Simulation summary

| crystal | symmetry | case | method | result | expt. |
|---|---|---|---|---|---|
| tetragonal NaHf4Cu2Si4As2Se2Cl | #139 | - | r2SCAN+rVV10 | formation energy -1.0 eV/atom | - |
| monoclinic Tl2Ba4O6(CO3) | #8 | - | DFT-r2SCAN | nearest neighbours (C–O) 1.29 Å; nearest neighbours (Tl–O) 2.08 Å; nearest neighbours (Ba–O) 2.67 Å | - |
| cubic TaFeAs | #216 | - | DFT-r2SCAN | magnetic moment 0.0 μB/atom | - |
| CsMgScF6 | Imma | - | r2SCAN shifted to the HSE06 gap | refractive index at long wavelengths 1.44; electronic permittivity 2.07; refractive index at 589 nm 1.45; birefringence at long wavelengths 0.015; birefringence at 589 nm 0.016; Abbe number 93 | - |
| Ca2GeS4 | Pnma | - | r2SCAN+rVV10 shifted to the HSE06 gap | refractive index at 589 nm (along a) 2.17; refractive index at 589 nm (along b) 2.16; refractive index at 589 nm (along c) 2.22 | - |
| Li2ZnGeSe4 | I-4 | - | DFT-r2SCAN | shear modulus 18 GPa; Young's modulus 46.7 GPa | - |
| tetragonal Ag3PS4 | #121 | -3% biaxial strain in the (001) plane | SCAN+rVV10 | volume 21 Å³/atom | unstrained Ag3PS4 (Pmn21): volume = 21.32 Å³/atom (diffraction) |
| trigonal In2Ga2PAs3 | #156 | at 2 GPa | DFT-r2SCAN | lowest optical phonon at the zone centre (negative if imaginary) 38.97 cm⁻¹ | - |